Simulation summary

Task: estimate the r2SCAN result for the (101) surface of AgAu in P4/mmm (7.0 Å film).
Answer: DOS within ~0.2 eV of E_F 0.252 states/eV per atom

Task: estimate the PBEsol result for B2 ruthenium aluminide (+0.8% isotropic strain within the (001) plane).
Answer: DOS within ~0.2 eV of E_F 0.796 states/eV per atom, Fermi-surface average of v_F 5.541 10⁵ m/s, orientationally averaged unscreened plasma frequency 7.847 eV, Drude ħω_p (ab-plane component) 7.829 eV, intraband plasma frequency ω_p (E ∥ c) 7.883 eV and ρ_0λ averaged over transport directions 5.519 10⁻¹⁶ Ω m²

Task: estimate the LDA result for SrSn in Cmcm, orthorhombic.
Answer: DOS within ~0.2 eV of E_F 0.489 states/eV per atom

Task: estimate the LDA result for W2Si3 in I4/mmm, tetragonal.
Answer: DOS within ~0.2 eV of E_F 0.565 states/eV per atom

Task: estimate the PBEsol+SOC result for niobium monocarbide in Fm-3m, cubic (fixed VC cell).
Answer: DOS within ~0.2 eV of E_F 0.285 states/eV per atom and Fermi-surface average of v_F 9.575 10⁵ m/s

Q: What does PBEsol give for the (100) facet of ordered CrP0.5As0.5 in Pmn21, orthorhombic (4.7 Å thick layer) (remark: doubtful)?
A: The DOS within ~0.2 eV of E_F is 0.514 states/eV per atom.

Task: estimate the r2SCAN result for aluminum (at a pressure of 9 GPa).
Answer: DOS within ~0.2 eV of E_F 0.323 states/eV per atom, Fermi-surface average of v_F 15.57 10⁵ m/s, orientationally averaged unscreened plasma frequency 12.42 eV and ρ_0λ averaged over transport directions 5.448 10⁻¹⁶ Ω m²
As measured, Al (Fm-3m) at ambient pressure has a plasma energy of 12.3 eV (Drude fit to optical data) and a product of resistivity and mean free path of 7.6 10⁻¹⁶ Ω m² (single crystal, by Fuchs' model, residual resistivity against thickness).

Task: estimate the PBEsol result for SnZn2O3 in I4/mmm, tetragonal.
Answer: DOS within ~0.2 eV of E_F 0.125 states/eV per atom

Task: estimate the LDA result for rocksalt nickel hydride.
Answer: DOS within ~0.2 eV of E_F 0.373 states/eV per atom and Fermi-surface average of v_F 4.492 10⁵ m/s

Task: estimate the r2SCAN result for D022 titanium trialuminide in I4/mmm, tetragonal (at a pressure of 6 GPa).
Answer: DOS within ~0.2 eV of E_F 0.388 states/eV per atom and Fermi-surface average of v_F 5.100 10⁵ m/s

Task: estimate the r2SCAN result for rock-salt ZrN in Fm-3m (at 16 GPa).
Answer: DOS within ~0.2 eV of E_F 0.304 states/eV per atom, Fermi-surface average of v_F 10.97 10⁵ m/s, orientationally averaged unscreened plasma frequency 9.292 eV and ρ_0λ averaged over transport directions 6.428 10⁻¹⁶ Ω m²
When ZrN (Fm-3m) is measured, the plasma energy is 7.35 eV (film, 295 K, Drude-Lorentz fit to published optical spectra).

Q: What does PBEsol give for LaRu2Si2 in I4/mmm, tetragonal (fixed LaNi2Si2 cell)?
A: The DOS within ~0.2 eV of E_F is 0.469 states/eV per atom, the orientationally averaged unscreened plasma frequency is 4.851 eV, the Drude ħω_p (ab-plane component) is 3.826 eV, the intraband plasma frequency ω_p (E ∥ c) is 6.428 eV, the ρ_0λ averaged over transport directions is 12.79 10⁻¹⁶ Ω m² and the (ρλ)_ab is 19.91 10⁻¹⁶ Ω m².

Task: estimate the PBEsol result for hcp lutetium.
Answer: DOS within ~0.2 eV of E_F 1.633 states/eV per atom, Fermi-surface average of v_F 3.161 10⁵ m/s, Hill-averaged shear modulus G_H 35.48 GPa, VRH Young's modulus 86.40 GPa, elastic tensor component C11 99.53 GPa and elastic tensor component C12 30.14 GPa
Measurements on it find a shear modulus of 27.2 GPa (hcp, 300 K), a Young's modulus of 68.6 GPa (hcp, 300 K), a C11 of 86.2 GPa (295 K, measured values compiled by Hearmon) and a C12 of 32 GPa (single crystal).

Task: estimate the PBEsol result for C15 ZrMo2 in Fd-3m, cubic.
Answer: DOS within ~0.2 eV of E_F 0.545 states/eV per atom, orientationally averaged unscreened plasma frequency 5.109 eV and ρ_0λ averaged over transport directions 11.50 10⁻¹⁶ Ω m²

Q: What does SCC-DFTB (tight binding) give for 4H-Ag in P63/mmc (-3% biaxial strain in the (0001) plane)?
A: The DOS within ~0.2 eV of E_F is 0.325 states/eV per atom, the Fermi-surface average of v_F is 12.01 10⁵ m/s, the strain energy is 18.82 meV atom⁻¹ and the ⟨σ_∥⟩ (tension positive) is -5.595 GPa.

Task: estimate the PBEsol result for the (110) facet of CrRuCuIn in P4mm, tetragonal (4.5 Å thick layer) (remark: not the ground state; doubtful: the cells may differ in a second way, such as a distortion that only some of them made, so their differences needn't come from the stated change).
Answer: DOS within ~0.2 eV of E_F 0.865 states/eV per atom, electron spin polarization in an energy window around E_F 25.55 % and maximum spin magnetic moment on a single atom 2.469 Bohr magnetons

Task: estimate the PBEsol result for CsCl-type cobalt aluminide (+2.25% isotropic strain within the (111) plane).
Answer: DOS within ~0.2 eV of E_F 0.452 states/eV per atom, Fermi-surface average of v_F 3.061 10⁵ m/s, orientationally averaged unscreened plasma frequency 3.993 eV, Drude ħω_p (ab-plane component) 3.982 eV, intraband plasma frequency ω_p (E ∥ c) 4.016 eV and ρ_0λ averaged over transport directions 16.92 10⁻¹⁶ Ω m²

Task: estimate the r2SCAN result for Ni2ZrSi2 in I4/mmm, tetragonal.
Answer: DOS within ~0.2 eV of E_F 0.536 states/eV per atom

Q: What does PBEsol give for sodium titanium disulfide in R-3m, rhombohedral?
A: The DOS within ~0.2 eV of E_F is 0.594 states/eV per atom, the Fermi-surface average of v_F is 3.237 10⁵ m/s, the orientationally averaged unscreened plasma frequency is 3.430 eV, the Drude ħω_p (ab-plane component) is 4.136 eV, the intraband plasma frequency ω_p (E ∥ c) is 1.040 eV and the ρ_0λ averaged over transport directions is 16.26 10⁻¹⁶ Ω m².

Q: What does optB88-vdW give for iridium (+3% isotropic strain within the (001) plane)?
A: The DOS within ~0.2 eV of E_F is 1.051 states/eV per atom, the Fermi-surface average of v_F is 7.138 10⁵ m/s, the orientationally averaged unscreened plasma frequency is 10.10 eV, the Drude ħω_p (ab-plane component) is 10.21 eV, the intraband plasma frequency ω_p (E ∥ c) is 9.858 eV and the ρ_0λ averaged over transport directions is 3.781 10⁻¹⁶ Ω m².
In experiments on Ir (Fm-3m), the product of resistivity and mean free path is 3.8 10⁻¹⁶ Ω m² (film, 295 K, by Fuchs' model, Fuchs-Sondheimer fit of resistivity against thickness).

Q: What does PBE give for orthorhombic OsB2 in Pmmn (+2.4% biaxial strain in the (010) plane)?
A: The DOS within ~0.2 eV of E_F is 0.230 states/eV per atom, the strain energy is 20.30 meV atom⁻¹ and the ⟨σ_∥⟩ (tension positive) is 14.14 GPa.

Q: What does PBE give for AlVC2 in R-3m, rhombohedral?
A: The DOS within ~0.2 eV of E_F is 0.261 states/eV per atom and the Fermi-surface average of v_F is 5.125 10⁵ m/s.

Q: What does PBEsol give for LaIrSi3 in I4mm, tetragonal (-2% isotropic strain within the (001) plane)?
A: The DOS within ~0.2 eV of E_F is 0.309 states/eV per atom, the orientationally averaged unscreened plasma frequency is 3.919 eV, the Drude ħω_p (ab-plane component) is 4.011 eV, the intraband plasma frequency ω_p (E ∥ c) is 3.728 eV, the ρ_0λ averaged over transport directions is 19.35 10⁻¹⁶ Ω m² and the (ρλ)_ab is 18.87 10⁻¹⁶ Ω m².

Q: What does PBE give for β′-MgAg?
A: The DOS within ~0.2 eV of E_F is 0.288 states/eV per atom, the Fermi-surface average of v_F is 12.63 10⁵ m/s, the orientationally averaged unscreened plasma frequency is 8.416 eV and the ρ_0λ averaged over transport directions is 9.240 10⁻¹⁶ Ω m².

Task: estimate the PW91 result for tetragonal diplatinum silicide (-1.5% isotropic strain within the (001) plane).
Answer: DOS within ~0.2 eV of E_F 0.235 states/eV per atom and Fermi-surface average of v_F 11.20 10⁵ m/s

Q: What does PW91 give for gamma-VH2 in Fm-3m?
A: The DOS within ~0.2 eV of E_F is 0.463 states/eV per atom and the Fermi-surface average of v_F is 3.489 10⁵ m/s.

Task: estimate the r2SCAN result for LiMg2Ag in Fm-3m, cubic (-0.75% uniaxial deformation along [111]).
Answer: DOS within ~0.2 eV of E_F 0.317 states/eV per atom, Fermi-surface average of v_F 11.03 10⁵ m/s, strain energy 0.543 meV atom⁻¹ and σ (uniaxial, tension positive) -0.788 GPa

Task: estimate the optB88-vdW result for rock-salt TiN in Fm-3m.
Answer: DOS within ~0.2 eV of E_F 0.433 states/eV per atom, Fermi-surface average of v_F 6.853 10⁵ m/s, orientationally averaged unscreened plasma frequency 7.567 eV and ρ_0λ averaged over transport directions 6.064 10⁻¹⁶ Ω m²
Experimentally, TiN (Fm-3m) has a plasma energy of 7 eV.

Q: What does PBE give for NaCl-type scandium arsenide?
A: The DOS within ~0.2 eV of E_F is 0.136 states/eV per atom, the Hill-averaged shear modulus G_H is 54.24 GPa, the VRH Young's modulus is 134.5 GPa, the elastic tensor component C11 is 193.7 GPa, the elastic tensor component C12 is 32.38 GPa and the elastic tensor component C44 is 41.38 GPa.

Q: What does PBEsol give for the (010) facet of IrPtGe2 in Pmc21, orthorhombic (12.5 Å thick layer)?
A: The DOS within ~0.2 eV of E_F is 0.230 states/eV per atom.

Task: estimate the AM05 result for rock-salt ScSe in Fm-3m.
Answer: DOS within ~0.2 eV of E_F 0.586 states/eV per atom, Fermi-surface average of v_F 6.746 10⁵ m/s, Hill-averaged shear modulus G_H 42.91 GPa, VRH Young's modulus 111.0 GPa, elastic tensor component C11 221.1 GPa and elastic tensor component C12 24.14 GPa

Task: estimate the PBE+D3(BJ) result for fcc calcium in Fm-3m, cubic.
Answer: DOS within ~0.2 eV of E_F 1.271 states/eV per atom, Fermi-surface average of v_F 3.575 10⁵ m/s, orientationally averaged unscreened plasma frequency 4.027 eV and ρ_0λ averaged over transport directions 11.98 10⁻¹⁶ Ω m²